According to HSE06, petzite (Ag3AuTe2) has a computed direct band gap of 0.59 eV. When it is measured, the band gap is 0.58 eV (cubic petzite, powder, 300 K, UV-Vis-NIR diffuse reflectance).

According to HSE06, monoclinic AuCrS4 [P2/m] has a computed direct band gap of 1.39 eV and a volumetric mass density of 5.34 g/cm3.

At the HSE06 level, orthorhombic SrCaPb [Pnma] shows a computed direct band gap of 0.62 eV.

At the HSE06+D3 level, monoclinic ordered In0.5Ga0.5Te [Pm] shows a computed direct band gap of 1.02 eV, a volumetric mass density of 5.84 g/cm3 and a formation energy with respect to competing phases of 18 meV per atom.

According to HSE06, cubic Cs2MgGeF6 [Fm-3m] has a computed direct band gap of 6.53 eV.

According to HSE06, hexagonal Sr2LuTa3O11 [P6_3/m] has a computed direct band gap of 5.61 eV, a computed E_gap with SO coupling of 5.43 eV, a volumetric mass density of 8.29 g/cm3 and a formation energy with respect to competing phases of 33 meV per atom.

At the r²SCAN+U level, monoclinic MnFeO3 [Cc] shows a computed direct band gap of 1.45 eV.

At the HSE06 level, HgZn3O4 [P21] shows a computed direct band gap of 2.01 eV.

At the r2SCAN level, IrO2F2 [I41md] shows a computed direct band gap of 1.00 eV.

At the HSE06 level, trigonal Ag2PdBr6 [P-31m] shows a computed direct band gap of 0.94 eV.

According to HSE06, tetragonal SnS [P4/nmm] has a computed direct band gap of 1.11 eV. Experimentally, SnS (α, orthorhombic) has a smallest direct gap of 1.3 eV.

According to r²SCAN+rVV10, orthorhombic NbO2I [Pnma] has a computed direct band gap of 1.30 eV.

According to r²SCAN+rVV10, rhombohedral K3GaF4 [R3m] has a computed direct band gap of 4.22 eV.

At the r²SCANh level, NbNSe [P213] shows a computed direct band gap of 2.29 eV, a volumetric mass density of 6.78 g/cm3 and a formation energy with respect to competing phases of 114 meV per atom.

At the HSE06 level, trigonal KAg(CN)2 [P-31c] shows a computed direct band gap of 4.34 eV, a volumetric mass density of 2.27 g/cm3 and a formation energy with respect to competing phases of 183 meV per atom. As measured, it has a density of 2.36 g/cm³ (298 K).

At the HSE06 level, tetragonal Cs2Si2S5 [I-42m] shows a computed direct band gap of 3.88 eV.

According to HSE06, monoclinic Rb3VO(CO3)(O2)2 [Cm] has a computed direct band gap of 4.23 eV.

According to HSE06, CsBi2F7 [Fm-3m] has a computed direct band gap of 2.49 eV.

At the HSE06 level, Li3BN2 [P42/mnm] shows a computed direct band gap of 5.25 eV, a volumetric mass density of 1.79 g/cm3 and a formation energy with respect to competing phases of -169 meV per atom. Experimentally, Li3BN2 (α, tetragonal, P42212) has a density of 1.747 g/cm³ (calculated from X-ray cell).

At the PBE level, BaHfN2 [P4/nmm] shows a computed direct band gap of 1.30 eV. In the lab, it shows a smallest direct gap of 2.18 eV (298 K, diffuse reflectance).

According to HSE06, NbS3-I [P-1] has a computed direct band gap of 1.43 eV. When NbS3 (type II, P21/m) is measured, the band gap is 0.38 eV (Peierls (CDW) gap 2Δ, below the Peierls transition, resistivity).

According to HSE06, rhombohedral LuCuZnS3 [R3m] has a computed direct band gap of 2.84 eV.

According to HSE06, rhombohedral NaTa(BO3)2 [R-3] has a computed direct band gap of 6.03 eV.

At the HSE06 level, CaHfN2 [P4/nmm] shows a computed direct band gap of 2.85 eV.

According to r²SCANh, Ge2SeS3 [C2] has a computed direct band gap of 3.42 eV, a volumetric mass density of 3.53 g/cm3 and a formation energy with respect to competing phases of 10 meV per atom.

At the HSEsol level, trigonal ordered Mg0.8Cd0.2S [P3m1] shows a computed direct band gap of 2.70 eV, a volumetric mass density of 3.30 g/cm3 and a formation energy with respect to competing phases of 68 meV per atom.

At the HSE06 level, hexagonal NaMgSb [P6_3mc] shows a computed direct band gap of 1.47 eV.

At the HSE06 level, monoclinic ordered Rb1.5Li0.5PdO2 [P2/m] shows a computed direct band gap of 2.60 eV.

At the HSE06 level, ThGeO4 [I41/amd] shows a computed direct band gap of 5.99 eV.

At the HSE06+D3 level, SrCd2I6 [P-3m1] shows a computed direct band gap of 3.54 eV, a volumetric mass density of 5.42 g/cm3 and a formation energy with respect to competing phases of 32 meV per atom.

According to r²SCAN+U+rVV10, monoclinic RbCrCl3 [P2_1/c] has a computed direct band gap of 1.94 eV.

At the HSE06 level, wolframite InTaO4 [P2/c] shows a computed direct band gap of 5.50 eV.